Simulation summary

Compound	Symmetry	Case	observed	Functional	Remark	Mean atomic volume [Å³/atom]
Sn3Se2Br2	P21/m	-	-	r2SCAN+rVV10	-	29.6
diamond-cubic Ge	Fd-3m	-	volume 22.63 Å³/atom (diffraction)	PET-OMAD-S (machine-learned potential)	-	22.8
CsCl-type ScAg	-	-	volume 19.86 Å³/atom (diffraction)	GGA-PBE	-	20.3
In3Se2Cl5	R3	-	-	r2SCAN+rVV10	-	26.6
RbClO3	R3m	-	volume 17.51 Å³/atom (diffraction)	HSE	-	18.8
LiYCu4	F-43m	-	-	GGA-PBEsol	-	14.5
LiBF4	I41/amd	-	LiBF4 (P3121): volume 12.67 Å³/atom (200 K, diffraction)	r²SCAN	-	9.5
bcc V	-	at 12 GPa	V (Im-3m) at ambient pressure: volume 13.86 Å³/atom (diffraction)	PET-OMat-S (machine-learned potential)	-	12.6
AgAl3	P-3m1	-	-	PBE+D3(BJ)	-	16.1
Sc2CuBe	Fm-3m	-	-	r²SCAN	-	16.6
ThFeP2	P4/nmm	-	-	r²SCAN	-	18.1
beta-Li3N	P63/mmc	-3% uniaxial strain along [1-100]	unstrained Li3N (P6/mmm): volume 11.36 Å³/atom (diffraction)	PBE+D4	-	8.3
GeSi2N4	R3m	at 2.5 GPa	-	LDA	-	8.6
CsSrP	P4/nmm	-	-	r2SCAN+rVV10	-	38.1
TiAsI	P3m1	-	-	LDA	-	23.7
hcp Y	P63/mmc	-	volume 33.79 Å³/atom (diffraction)	LDA	-	29.9
Zr3Ta2C5	R-3m	-	-	r²SCAN	-	12.2
PtS	P42/mmc	at 8 GPa	PtS (P42/mmc) at ambient pressure: volume 18.36 Å³/atom (diffraction)	PET-MAD-S 1.6 (machine-learned potential)	-	17.5
SrCaSn2S4	P4mm	-	-	r²SCAN	-	25.2
LiPt7	Fm-3m	-	volume 14.41 Å³/atom (diffraction)	GFN1-xTB (tight binding)	-	15.6
SnF3	R-3	-	-	r²SCAN	-	17.0
hexagonal La2O2S	P-3m1	+1.6% biaxial strain in the (0001) plane	unstrained La2O2S (P-3m1): volume 19.70 Å³/atom (diffraction)	GGA-PBEsol	-	19.6
alpha-WC	-	+2.4% uniaxial strain along [0001]	unstrained WC (P-6m2): volume 10.38 Å³/atom (300 K, diffraction)	r²SCAN	-	10.6
CuAuI2	Cccm	-	-	r2SCAN+rVV10	-	33.8
Cd2ZnS2Se	I-4m2	-	-	Stillinger-Weber (force field)	-	23.9
Mg2Pb	Fm-3m	-	volume 26.38 Å³/atom (293 K, diffraction)	GGA-PBE	-	27.6
Cs3CuZn2As3	P-62m	no spin	-	r2SCAN+rVV10	-	29.4
SrLaMgAg	F-43m	-	-	r²SCAN	-	30.9
BeZnS2	P3m1	+3% uniaxial strain along [0001]	-	PET-OMAD-S (machine-learned potential)	-	17.0
TiNb2Os3	P4/mmm	-	-	r²SCAN	-	15.5
PtInAl	R-3m	-	-	r²SCAN	-	19.5
AgCuAl2	P-6m2	-	-	EAM (force field)	doubtful: it relaxed to a cell whose proportions differ from the given one's by over 8%	15.6